First-principles data

calcium hexafluoroplumbate(IV) (R-3, #148); r2SCAN+D3(BJ); calculated E_g (direct): 4.514 eV
delafossite CuScO2 (R-3m, #166), (11-20) facet, film 8.0 angstroms in thickness; HSE06; calculated E_g (direct): 3.540 eV; vs experiment: bulk CuScO2 (3-layer polytype, R-3m): optical gap 3.88 eV (powder, UV-vis absorption spectra)
hexagonal tripotassium antimonide; LDA; calculated E_g (direct): 0.511 eV; vs experiment: band gap 1.1 eV (α)
AlSeCl (Pmmn, #59), under 2 GPa; HSE06+D3; calculated E_g (direct): 2.239 eV
HgZn5S4Te2 (R3), +4.5% shear strain between [11-20] and [0001]; SCAN0; calculated E_g (direct): 2.304 eV
MgCN2 (R-3m), (11-20) surface, 8.2 Å film; MGGAC; calculated E_g (direct): 4.404 eV
Al2PSb (Pmc21); r2SCAN; calculated E_g (direct): 1.167 eV
BiMg2PO6 (Cmcm, #63); mBJ; calculated E_g (direct): 5.134 eV
GaLaN2 (P3121, #152), uniaxially strained by -2.4% along [0001]; HSE06; calculated E_g (direct): 4.057 eV; directional harmonic mean hole mass ⟨1/m_h*⟩⁻¹: 1.204 m0; strain energy: 5.132 meV atom⁻¹; σ_uniaxial (tensile > 0): -4.657 GPa
AuAgRb8Br6 (Immm, #71); r2SCANh; calculated E_g (direct): 2.997 eV
Bi2AuCuTe6 (Cm, #8); TASK; calculated E_g (direct): 0.667 eV
β-As2Te3 (R-3m), -3% uniaxial strain along [0001]; LDA (remark: doubtful: the gap is so narrow that the bands may be crossed or inverted); calculated E_g (direct): 0.047 eV; vs experiment: unstrained As2Te3 (monoclinic, C2/m): band gap 1.0 eV (0 K)
Sc2Ca2O5 (C2/m, #12); HSE06; calculated E_g (direct): 5.261 eV
ordered In0.25Ga0.75Te0.5Se0.5 (R3m, #160), biaxial ε_∥ = -0.5%, (0001) plane; DD-r2SCANH+SOC; calculated E_g (direct): 0.930 eV
gallium orthoniobate (F-43m, #216), [110] axis strained by +1.5%, remaining dimensions unchanged; HSE06; calculated E_g (direct): 6.531 eV
anatase-type TaNO, (110) facet, film 9.7 angstroms in thickness; r2SCAN; calculated E_g (direct): 2.409 eV; vs experiment: bulk TaNO (C2/m): smallest direct gap 2.59 eV (powder, optical)
Sr3P2 (P-3m1), (10-10) surface, 13.2 Å film; mBEEF; calculated E_g (direct): 0.262 eV
aluminum(III) oxide (P63/mmc, #194), under 12 GPa; DD-r2SCANH; calculated E_g (direct): 8.536 eV; vs experiment: Al2O3 (α, R-3c) at ambient pressure: band gap 8.8 eV (direct)
ordered Mg0.25Hg0.25Zn0.5S (P-4m2, #115); HSE06; calculated E_g (direct): 2.360 eV
scheelite-type PbWO4 (I41/a); ωB97X; calculated E_g (direct): 9.457 eV; vs experiment: band gap 4.7 eV (thermoluminescence and photocurrent)
AlAuSe2 (P-4m2, #115); HSE06; calculated E_g (direct): 0.699 eV
YSc5AlN7 (R3m), -1% uniaxial strain along [1-100]; HSE06; calculated E_g (direct): 1.981 eV; strain energy: 1.307 meV atom⁻¹; σ_uniaxial (tensile > 0): -3.734 GPa
Ga3In2BAs6 (Pmm2, #25); HISS; calculated E_g (direct): 1.043 eV
HfNH (F-43m); HSE06; calculated E_g (direct): 3.306 eV